## monoclinic Zn2Mn(PO4)2 (P2_1/c, No. 14)
r2SCAN+U results
bulk over shear modulus: 2.63
longitudinal sound speed: 5.59 km/s
transverse sound speed: 2.81 km/s
mean sound speed: 3.15 km/s
Debye temperature: 402 K
minimum lattice thermal conductivity: 1.1 W/(m K)

## Nb7C3N6 (P-31m)
r2SCAN meta-GGA results
calculated band gap: 0.00 eV

## monoclinic AuCl3 (P2_1/c, No. 14)
r2SCAN+D3 results
lattice constant a: 6.493 Å
lattice constant b: 10.987 Å
lattice constant c: 6.370 Å
cell angle β: 112.90 degrees
experiment: a = 6.57, b = 11.04, c = 6.44 Å (X-ray cell quoted from Acta Cryst. 11, on the paper's own axes)

## triclinic Yb2Zn(SO4)2(TeO3)2 (P-1, No. 2)
r2SCAN meta-GGA results
electron effective mass: 37.00 m_e

## tetragonal LaZn9Al2 (I4_1/amd, No. 141)
r2SCAN meta-GGA results
elastic constant (C11): 150 GPa
elastic constant (C12): 65.8 GPa
elastic constant (C13): 53.9 GPa
elastic constant (C33): 146 GPa
elastic constant (C44): 44.9 GPa
elastic constant (C66): 51.1 GPa

## Sb2AsSe2 (C2/m), (20-1) surface, ending in Sb over SbAsSe, from the bulk band edges
HSE06 hybrid DFT results
surface ionization energy: 4.39 eV

## Cs4BeP2 (R-3m), neutral Cs vacancy (11-fold site), 28-atom cell
r2SCAN meta-GGA results
net spin moment of the cell: 0.997 μB
largest spin moment on one atom: 0.054 μB

## rhombohedral In4PSb3 (R3m, No. 160), under biaxial strain of -1.5% in the (0001) plane
PET-OMAD-S (machine-learned potential) results
remark: without LO-TO splitting
highest zone-center phonon: 295 cm-1

## monoclinic La7YNb24O72 (Cm, No. 8)
r2SCAN meta-GGA results
density: 5.06 g/cm³
energy above competing phases: 31 meV/atom
cohesive energy: 6.87 eV/atom

## triclinic MnVO3 (P-1, No. 2)
r2SCAN+U shifted to the HSE06 gap results
refractive index at 589 nm (at 58° from a): 2.42
refractive index at 589 nm (at 26° from b): 2.50
refractive index at 589 nm (at 32° from a): 2.88

## tetragonal Zr6CoNi (I4/mmm, No. 139)
r2SCAN meta-GGA results
field gradient Vzz (Co): -3.57 ×10²¹ V/m²
field gradient's asymmetry (Co): 0.00
quadrupole coupling size (Co): 36.3 MHz
highest NQR line (Co): 7.77 MHz
field gradient Vzz (Ni): 1.65 ×10²¹ V/m²
field gradient's asymmetry (Ni): 0.00

## orthorhombic CaSnSeS (Pmm2, No. 25)
HSE06 with spin–orbit coupling results
undoped Seebeck coefficient (c, 300 K): -59 μV/K
undoped Seebeck coefficient (c, 600 K): -32 μV/K
undoped Seebeck coefficient (c, 900 K): -37 μV/K

## Zr2RuZn3 (R-3m)
r2SCAN meta-GGA results
volume: 16.3 Å³/atom

## monoclinic Y3Zn4In2 (C2/m, No. 12)
r2SCAN meta-GGA results
states at the Fermi level per eV per atom of its element (Y 4d): 1.11
states at the Fermi level per eV per atom of its element (Zn 3d): 0.014
states at the Fermi level per eV per atom of its element (In 5s): 0.011
states at the Fermi level per eV per atom of its element (In 5p): 0.29

## wurtzite AlN (P63mc), Hf on Al's site next to a vacancy of N
r2SCAN meta-GGA results
remark: Hf_Al–v_N(+4) may not be converged; at or just beyond a band edge in HSE06
transition level above valence band (+4/+3): -0.71 eV

## hexagonal Ba2InAlO5 (P6_3/mmc, No. 194)
HSE06 with spin-orbit coupling where it matters, at 300 K results
density-of-states mass of the electrons in HSE06: 0.46 mₑ

## Hf0.54Si0.33Al0.13O1.935 glass
r2SCAN+rVV10 results
remark: a learned potential made the glass
density: 5.975 g/cm³
Young's modulus: 103.064 GPa
mean coordination of the cations: 5.145
mean bond length: 1.944 Å
formation energy: -3.362 eV/atom

## orthorhombic RbPtO2 (Cmcm, No. 63)
r2SCAN meta-GGA results
magnetic moment: 0.00 μB/atom

## Rb4HgBi2 (R-3m)
r2SCAN+rVV10 results
vibrational free energy (50 K): 7 meV/atom
vibrational free energy (100 K): -7 meV/atom
vibrational free energy (200 K): -50 meV/atom
vibrational free energy (298 K): -106 meV/atom
vibrational free energy (600 K): -323 meV/atom
vibrational free energy (1000 K): -670 meV/atom

## tetragonal Hf2ZrZn (P4/mmm, No. 123)
r2SCAN meta-GGA results
reflectance (450 nm): 50 %
reflectance (550 nm): 57 %
reflectance (633 nm): 58 %
reflectance (650 nm): 58 %

## monoclinic NpSe3 (P2_1/m, No. 11), 2D sheet, 1-layer slab
rVV10 results
cleavage energy: 0.36 J/m2

## chalcopyrite AgInSe2 (I-42d, No. 122), under biaxial strain of +0.5% in the (110) plane
HSE06 hybrid DFT results
calculated smallest direct gap: 0.980 eV
energy relative to the unstrained cell: 0.316 meV/atom
mean in-plane stress, positive in tension: 0.362 GPa
experiment: unstrained AgInSe2 (chalcopyrite, I-42d): band gap 1.24 eV

## hexagonal NaLa2C3O9F (P-6m2, No. 187)
HSE06+BSE results
remark: doubtful
binding energy of the lowest direct exciton: 1.412 eV
energy of the lowest bright exciton: 5.258 eV
refractive index at 589 nm with excitons: 1.757

## monoclinic MgAg2Au2 (C2/m, No. 12)
r2SCAN meta-GGA results
resistivity times mean free path along worst axis: 10.5 ×10⁻¹⁶ Ω m²